Compound; Symmetry; Method; Remark; B/G; Longitudinal sound velocity [km/s]; Sound velocity vT (shear mode) [km/s]; Average sound speed v_avg [km/s]; TD [K]; Lower limit of lattice thermal conductivity [W/m·K]; measured
ZrCuP; I4/mmm; DFT-r2SCAN; metallic, and in good metals electrons carry most of the heat; 2.03; 6.05; 3.30; 3.68; 443; 1.2; -
tetragonal KN3; I4/mcm; DFT-r2SCAN; -; 1.74; 4.57; 2.61; 2.90; 340; 0.85; -
Ta2Se2S; P21/m; DFT-r2SCAN; metallic, and in good metals electrons carry most of the heat; 1.59; 4.07; 2.38; 2.64; 292; 0.68; -
Al2SeS2; C2/m; r2SCAN+rVV10; -; 1.70; 4.47; 2.57; 2.85; 306; 0.70; -
Ti4FeCo; Cmmm; DFT-r2SCAN; metallic, and in good metals electrons carry most of the heat; 1.86; 6.26; 3.50; 3.90; 477; 1.2; -
V6RhCu; Pm-3; DFT-r2SCAN; metallic, and in good metals electrons carry most of the heat; 2.21; 6.78; 3.60; 4.03; 509; 1.4; -
PdAu4Bi10; R-3m; r2SCAN+rVV10; metallic, and in good metals electrons carry most of the heat; 8.37; 2.76; 0.89; 1.01; 99; 0.27; -
Ca2Sc2Sb2P; I4/mmm; r2SCAN+rVV10; metallic, and in good metals electrons carry most of the heat; 1.70; 5.13; 2.95; 3.27; 325; 0.68; -
Ti3Au4; I4/mmm; DFT-r2SCAN; metallic, and in good metals electrons carry most of the heat; 2.64; 4.29; 2.15; 2.41; 280; 0.73; -
Ni5PdS8; F-43m; DFT-r2SCAN; metallic, and in good metals electrons carry most of the heat; 2.60; 5.73; 2.89; 3.24; 387; 1.0; -
LaPd4Ga2Al; R-3m; DFT-r2SCAN; metallic, and in good metals electrons carry most of the heat; 2.93; 4.39; 2.12; 2.39; 273; 0.71; -
cubic Laves phase UIr2; -; DFT-r2SCAN; metallic, and in good metals electrons carry most of the heat; 2.13; 4.23; 2.27; 2.54; 290; 0.72; Debye temperature 227 K (polycrystal, calorimetric, T^3 term of the specific heat)
Ca3Pt2Si4; C2/m; DFT-r2SCAN; metallic, and in good metals electrons carry most of the heat; 1.88; 5.16; 2.88; 3.20; 346; 0.80; -
HoRhZn; Pnma; DFT-r2SCAN; metallic, and in good metals electrons carry most of the heat; 3.40; 3.96; 1.82; 2.05; 232; 0.61; -
(NH4)4(HTeOF3)(HTeSO5F3)(SO4); P1; r2SCAN+rVV10; -; 2.47; 3.84; 1.97; 2.20; 307; 0.95; -
VCoRuZn; F-43m; DFT-r2SCAN; metallic, and in good metals electrons carry most of the heat; 2.17; 6.04; 3.23; 3.61; 464; 1.3; -
Cu3Mo2O9; P-1; DFT-r2SCAN; -; 1.92; 4.20; 2.33; 2.60; 325; 0.87; -
La5Ir2Zn5; C2/m; DFT-r2SCAN; metallic, and in good metals electrons carry most of the heat; 5.03; 3.01; 1.19; 1.35; 138; 0.35; -
La2CoTiO6; P2_1/c; r2SCAN+U; -; 2.22; 6.40; 3.39; 3.79; 488; 1.4; -
ZrTiSi2Se2; P4mm; DFT-r2SCAN; metallic, and in good metals electrons carry most of the heat; 1.22; 4.60; 2.88; 3.17; 360; 0.84; -
α-LaS2; P2_1/c; DFT-r2SCAN; -; 1.90; 5.10; 2.84; 3.16; 329; 0.73; -
Ag5InF8; C2/m; DFT-r2SCAN; -; 6.49; 3.04; 1.09; 1.23; 147; 0.46; -
In2Te3; Cc; r2SCAN+rVV10; -; 1.79; 2.74; 1.55; 1.72; 155; 0.30; In2Te3 (F-43m): longitudinal speed of sound 2.56 km/s, Debye temperature 159 K (from elastic constants, from sound velocity)
CaAuIn5; P4/mmm; DFT-r2SCAN; metallic, and in good metals electrons carry most of the heat; 3.52; 3.07; 1.39; 1.57; 160; 0.38; -
C9H11NO6S; P-1; r2SCAN+rVV10; -; 2.63; 3.72; 1.87; 2.10; 300; 0.96; -
MgIr5Ga4; P4/mmm; DFT-r2SCAN; metallic, and in good metals electrons carry most of the heat; 2.31; 4.83; 2.53; 2.83; 350; 0.95; -
Co6InAs4; P-6m2; DFT-r2SCAN; metallic, and in good metals electrons carry most of the heat; 2.84; 4.94; 2.42; 2.72; 342; 0.97; -
NaSr3BiO6; R-3c; DFT-r2SCAN; -; 1.77; 5.10; 2.89; 3.22; 386; 0.98; -
monoclinic wolframite-type CuWO4; -; DFT-r2SCAN; -; 2.44; 5.32; 2.74; 3.07; 413; 1.2; -
YFe2B2; P-1; DFT-r2SCAN; metallic, and in good metals electrons carry most of the heat; 1.60; 6.10; 3.56; 3.95; 508; 1.4; -
SrGa3Ge; I4mm; DFT-r2SCAN; metallic, and in good metals electrons carry most of the heat; 2.59; 3.89; 1.97; 2.20; 236; 0.56; -
HfNiSi3; Cmmm; DFT-r2SCAN; metallic, and in good metals electrons carry most of the heat; 1.66; 6.31; 3.65; 4.05; 492; 1.3; -